First-principles data

We ran r2SCAN meta-GGA on rhombohedral MgGa12Al7 (space group R-3, No. 148) and found that its absorption cross section per particle volume (C_abs/V) for a small sphere immersed in water, 400 to 700 nm is 3.5 μm²/μm³ and its absorption cross section per particle volume (C_abs/V) for a small sphere immersed in water, 700 to 1350 nm is 0.94 μm²/μm³. When triclinic ZnFeP2O7 (space group P-1, No. 2) (300 K) is calculated with r²SCAN+U, the 50% thermal conductivity accumulation frequency is 77 1/cm and the 90% thermal conductivity accumulation frequency is 242 1/cm. We ran r²SCAN+rVV10 on monoclinic CsTe4 (space group P21/c, No. 14) and found that its C44 is 14.3 GPa, its C55 is 7.4 GPa, its C66 is 5.7 GPa, its C15 is 2.7 GPa, its C25 is -0.7 GPa and its C35 is -1.9 GPa. We ran r2SCAN meta-GGA on Ca3Zn8Ga3 (space group Immm) and found that its Im ε_inter at ħω = 0.5 eV is 79, its Im ε_inter at ħω = 0.75 eV is 84, its Im ε_inter at ħω = 1 eV is 60, its Im ε_inter at ħω = 1.25 eV is 37, its Im ε_inter at ħω = 1.5 eV is 34 and its Im ε_inter at ħω = 2 eV is 24. We ran HSE06 hybrid DFT on NaAg2NiF6 (space group P21/c) and found that its computed energy gap for one spin direction is 4.78 eV. We ran r2SCAN meta-GGA on tetragonal Hf5Fe4In (space group P4/mmm, No. 123) and found that its d(log moment)/d(log volume) is 2.63 and its bulk modulus −V(∂P/∂V) is 132 GPa. We ran optB88-vdW on cubic Ag3SbO4 (space group P-43n, No. 218) (+1% strain applied along the [110] axis) and found that its near-Fermi-level density of states (DOS, window half-width ≈ 0.4 eV) is 0.414 states/eV per atom. We ran r2SCAN meta-GGA on tetragonal Y2AgGa9 (space group P4/mmm, No. 123) and found that its shortest Ag–Ga bond length is 2.83 angstrom, its nearest-neighbour spacing d(Ga–Ga) is 2.83 angstrom and its shortest Y–Ga bond length is 2.99 angstrom. When monoclinic In4Sb2Se9 (space group Cm, No. 8) (in the unit cell of Bi4Sb2Se9) is calculated with HSE06+D3(BJ), the computed E_g is 0.60 eV. When CdHg3S3Se (space group R3m) is calculated with r²SCAN50+SOC, the computed direct band gap is 2.434 eV. We ran r2SCAN meta-GGA on hexagonal Zr2MoB6 (space group P6/mmm, No. 191) and found that its local magnetic moment on Mo is 0.44 μ_B. We ran r²SCAN+rVV10 with HSE06 band edges on the point defect O_S in rhombohedral platinum(IV) sulfide (PtS2) (space group R-3m, No. 166) (at the chemical potential limit most favorable to the defect) and found that its defect formation energy ΔH_D,q (q = 0, E_F = E_V) is 1.36 eV and its defect formation energy ΔH_D,q (q = -1, E_F = E_V) is 3.51 eV. When Ni2Ag2Cu2Al9 (space group P3m1) is calculated with HSE06 hybrid DFT, the near-Fermi-level density of states (DOS, window half-width ≈ 0.4 eV) is 0.190 states/eV per atom. When interstitial Sr in Sr2SnO4 (space group Cmce) (in the growth that favours it most) is calculated with r²SCAN with HSE06 band edges (remark: further charges may be stable), the defect formation energy ΔH_D,q (q = +2, E_F = E_V) is -2.61 eV, the defect formation energy ΔH_D,q (q = +1, E_F = E_V) is 1.92 eV and the defect formation energy ΔH_D,q (q = 0, E_F = E_V) is 6.50 eV. When rhombohedral NdMo6Se8 (space group R-3, No. 148) is calculated with r2SCAN meta-GGA, the compression modulus is 77 GPa. We ran r2SCAN meta-GGA on orthorhombic ZrFeGa (space group Imma, No. 74) and found that its EFG tensor eigenvalue V_zz for Zr is 2.32 ×10²¹ V/m², its EFG asymmetry (Zr) is 0.80, its magnitude of e²qQ/h at the Zr site is 9.85 MHz, its frequency of the uppermost Zr NQR line is 2.69 MHz, its EFG tensor eigenvalue V_zz for Fe is -2.63 ×10²¹ V/m² and its EFG asymmetry (Fe) is 0.15. When cubic Ge (110) covered by cubic CdTe (110) is calculated with r²SCAN+rVV10, the ideal work of separation is 0.892 J/m^2, the shortest interfacial contact distance is 2.53 angstrom and the interface dipole Δ is -0.476 eV. When monoclinic La5B2O2N4 (space group C2/m, No. 12) is calculated with r2SCAN meta-GGA, the reflectivity (450 nm) is 17 %, the reflectivity (550 nm) is 12 %, the reflectivity (633 nm) is 20 % and the reflectivity (650 nm) is 23 %. When monoclinic caesium thorate (Cs2ThO3) (space group C2/m, No. 12) is calculated with r2SCAN meta-GGA, the mean net atomic charge of Cs from Bader analysis is 0.80 e, the mean net atomic charge of Th from Bader analysis is 2.65 e and the mean net atomic charge of O from Bader analysis is -1.42 e. We ran r²SCAN+rVV10 on RbClF (space group I4/mmm) and found that its net magnetic moment μ is 0.00 Bohr magnetons per atom. When orthorhombic CsB2As4 (space group I222, No. 23) is calculated with HSE06 hybrid DFT, the formation energy per atom is -0.22 eV/atom. When a (100) slab of tetragonal ScV2 (space group I4/mmm, No. 139) (7.9 Å thick film) is calculated with r2SCAN meta-GGA, the computed E_g is 0.00 eV. We ran r2SCAN meta-GGA on orthorhombic K6Na3Al3H4F14 (space group Immm, No. 71) and found that its computed smallest direct gap is 4.89 eV. When hexagonal PtNi5 (space group P-6m2, No. 187) ((0001)-plane biaxial strain: +1.5%, cell clamped out of plane) is calculated with MEAM (force field), the min. optical phonon freq. at Γ (imag. as negative) is 57.71 1/cm. In experiments on GeO2 (P42/mnm), the thermal conductivity is 52.9 W/(m K) (film, 1100 nm, along c, 300 K, time-domain thermoreflectance). We ran r2SCAN meta-GGA on tetragonal germanium oxide (temperature: 300) and found that its phonon thermal conductivity κ_ph in the direction where it is highest, from the Boltzmann equation with r2SCAN at 300 K is 62.24 W/(m·K), its mean κ_lat at 300 K with no phonon–isotope scattering (r2SCAN phonon BTE) is 49.33 W/(m·K), its four-phonon contribution to the total scattering rate of heat-carrying phonons at 300 K (BTE, r2SCAN) is 2.0 %, its mean free path above which phonons carry half of the heat at 300 K (Boltzmann transport, r²SCAN) is 61.6 nm, its lattice thermal conductivity κ_a at 300 K from r2SCAN BTE calculations is 39.01 W/(m·K) and its lattice thermal cond. κ_latt ∥ b (T = 300 K, r2SCAN, Boltzmann eq.) is 39.01 W/(m·K). When hexagonal CuZn7 (space group P-6m2, No. 187) is calculated with r2SCAN meta-GGA, the Im ε_inter at ħω = 3 eV is 18 and the Im ε_inter at ħω = 5 eV is 3.4. Experimentally, C6H6CdCl2N4 (P21/c) has a volume of 12.27 Å³/atom (296 K, diffraction). When monoclinic C6H6CdCl2N4 (space group P21/c, No. 14) is calculated with r²SCAN+rVV10, the average volume per atom is 11.8 Å^3/atom. We ran DFT-LDA on orthorhombic Y4SnPTe2 (space group Imma, No. 74) (C2/m configuration, 46% heteroatomic pairs) and found that its near-Fermi-level density of states (DOS, window half-width ≈ 0.4 eV) is 0.335 states/eV per atom. When BaRhSiO6 (space group P312) is calculated with DFT-LDA, the near-Fermi-level density of states (DOS, window half-width ≈ 0.2 eV) is 0.719 states/eV per atom and the highest spin magnetic moment among all atomic sites is 0.001 μ_B. We ran r2SCAN meta-GGA on orthorhombic Ba2YbCu3O7 and found that its ⟨V_Bader⟩(Ba) is 21.7 Å^3, its ⟨V_Bader⟩(Yb) is 11.8 Å^3, its ⟨V_Bader⟩(Cu) is 10.3 Å^3 and its ⟨V_Bader⟩(O) is 12.0 Å^3. We ran r2SCAN meta-GGA on La2Mg4NiAg (space group Amm2) and found that its shortest La–Ni bond length is 2.68 angstrom, its shortest Mg–Ni bond length is 2.76 angstrom, its shortest Mg–Ag bond length is 2.83 angstrom and its shortest La–Ag bond length is 2.96 angstrom. When hexagonal K3Sb7O9S3 (space group P63, No. 173) is calculated with r2SCAN meta-GGA, the energy above the convex hull is 3 meV atom⁻¹, the cohesive energy is 3.83 eV/atom, the ρ_calc is 3.94 g/cc and the formation energy per atom including spin-orbit coupling is -1.330 eV/atom.